Computed values

With r2SCAN, we obtain for Rh<sub>2</sub>CoSn (I4/mmm, no. 139) an orientation-averaged linear expansion coefficient α(300 K) of 19.3 10⁻⁶/K, a mean Gruneisen coefficient γ(300 K) of 2.04, a thermal pressure coefficient at 300 K of 5.5 MPa/K, a zero-point volume expansion of 0.46 % of volume, an equilibrium volume at 300 K of 14.94 Å³ per atom and a density at 300 K of 10.65 g/cm3. With r2SCAN, we obtain for diamond cubic elemental silicon an orientation-averaged linear expansion coefficient α(300 K) of 2.9 10⁻⁶/K, a mean CLTE, 300 K to 1000 K of 3.9 10⁻⁶/K, a direction-averaged linear thermal expansivity at 300 K from a full quasi-harmonic calculation of 2.9 10⁻⁶/K, a mean Gruneisen coefficient γ(300 K) of 0.50, a thermal pressure coefficient at 300 K of 0.82 MPa/K and a zero-point volume expansion of 0.48 % of volume. When Si (Fd-3m) is measured, the linear thermal expansion coefficient is 2.6 10⁻⁶/K (diamond cubic, 300 K) and the Grüneisen parameter is 0.466 (295 K, from compiled thermal expansion).